When Ca2Pd3Ge (R-3m) is calculated with r2SCAN + SOC (remark: The undoped crystal's own electrons and holes change the coefficient by 10 μV/K or more up to 10²¹ per cm³ at 300 K, up to 10²¹ at 600 K and up to 10²¹ at 900 K, and the second set's often at heavier doping and lower temperature too. Those values, of which some even have their sign reversed, hang on the overlap, and on giving electrons and holes the same relaxation time), the S (undoped, τ ∝ 1/DOS, 300 K) is 0 μV K⁻¹, the S (undoped, τ ∝ 1/DOS, 600 K) is 4 μV K⁻¹ and the S (undoped, τ ∝ 1/DOS, 900 K) is 6 μV K⁻¹.

We ran r2SCAN+rVV10 on Ag3NbSe4 (P-43m) and found that its bulk/shear modulus ratio is 2.40, its longitudinal speed of sound is 2.69 km s⁻¹, its transverse acoustic velocity is 1.39 km s⁻¹, its average speed of sound is 1.56 km s⁻¹, its TD is 151 K and its minimum lattice thermal conductivity κ_min is 0.32 W m-1 K-1.

When InAl3As4 (Amm2) is calculated with LDA, the atomic volume is 24 Å^3/atom.

When YPuCl6 (C2) is calculated with r2SCAN+rVV10, the E above hull is 66 meV per atom, the cohesive energy per atom is 4.53 eV atom⁻¹, the volumetric mass density is 3.67 g cm⁻³ and the E_form (SOC) is -2.531 eV atom⁻¹.

When the (10-11) surface of Ba4RhO6 (R-3c) (ending in Ba over 2 O, from the bulk band edges) is calculated with HSE06, the surface ionization potential is 4.1 eV.

When Li4Mn3FeO8 (R-3m) is calculated with r2SCAN+U, the formation energy per atom is -2.1 eV atom⁻¹.

In the lab, the interface of GaSb with ZnTe shows a valence band offset of 0.34 eV (GaSb's edge is the higher, (110) face, crystalline ZnTe on GaSb(110), photoemission). When a cubic GaSb(100)/cubic ZnTe(100) heterostructure, coincidence cell 2 is calculated with r2SCAN+rVV10 with dielectric-dependent hybrid r2SCAN band edges, the valence band offset (film relative to the substrate) is 0.63 eV.

When Li2HgSnS2Se2 (Fmm2) is calculated with HSE06, the Debye temperature from elastic constants is 212.9 K.

When NiN2S2 (C2/m) is calculated with r2SCAN+rVV10, the hole DOS mass mdh is 3.0 m_e, the effective density of states for holes at room temperature is 1.3e+20 cm⁻³ and the energy separation between the two highest valence bands is 0.01 eV.

We ran r²SCAN on O on N's site next to P on Si's site in beta-Si3N4 (P63/m) (remark: some electrons of O_N–P_Si(-4) may be the host's own; O_N–P_Si(-4) may not be converged; the host may rearrange around O_N(-1); some electrons of P_Si(-3) may be the host's own) and found that its binding energy of the complex (O_{N}⁻¹ + P_{Si}⁻³ ⇌ (O_{N}–P_{Si})⁻⁴, positive if bound) is 1.11 eV.

We ran HSE06 + SOC on SrYCuTe2S (Cmcm) and found that its σa/τ (undoped, 600 K) is 0.00022 ×10¹⁸ per Ω m s, its σa/τ (undoped, 900 K) is 0.013 ×10¹⁸ per Ω m s, its undoped electrical conductivity over relaxation time along the b axis at 600 K is 0.00012 ×10¹⁸ per Ω m s, its undoped electrical conductivity over relaxation time along the b axis at 900 K is 0.0067 ×10¹⁸ per Ω m s, its intrinsic electrical conductivity in the c direction divided by the relaxation time at 600 K is 5.4e-05 ×10¹⁸ per Ω m s and its intrinsic electrical conductivity in the c direction divided by the relaxation time at 900 K is 0.0029 ×10¹⁸ per Ω m s.

When β-GeSe2 (P21/c) is calculated with r2SCAN+rVV10, the single-axis rms displacement u_rms (Ge, 0 K) is 0.045 Å and the single-axis rms displacement u_rms (Se, 0 K) is 0.052 Å.

We ran r²SCAN on LaPtAlGe2 (I4mm) and found that its 5d orbital population per La atom (occupied states) is 2.1, its normalized first moment of the occupied La 5d projected density of states about EF is -2.95 eV, its 4f orbital population per La atom (occupied states) is 0.2, its normalized first moment of the occupied La 4f projected density of states about EF is -1.77 eV, its 5d orbital population per Pt atom (occupied states) is 8.9 and its normalized first moment of the occupied Pt 5d projected density of states about EF is -4.15 eV.

When PbSnGe2Te4 (R3m) is calculated with HSE06, the magnetic moment is 0.0 Bohr magnetons per atom.

We ran HSE06 on a complex of a native oxygen interstitial and an yttrium-for-aluminum substitution in sapphire (Al2O3) (remark: Y_Al–O_i(-2) is lower with its parts further apart) and found that its spin magnetic moment in the -2 charge state is 0 Bohr magnetons.

Measurements on YbB6 (Pm-3m) find a band gap of 0.32 eV (cubic hexaboride (CsCl-type arrangement), single crystal, 30 K, ARPES with K-dosing and non-parabolic dispersion fits). We ran r²SCAN on YbB6 (Pm-3m) and found that its theoretical VBM–CBM gap is 0.0 eV.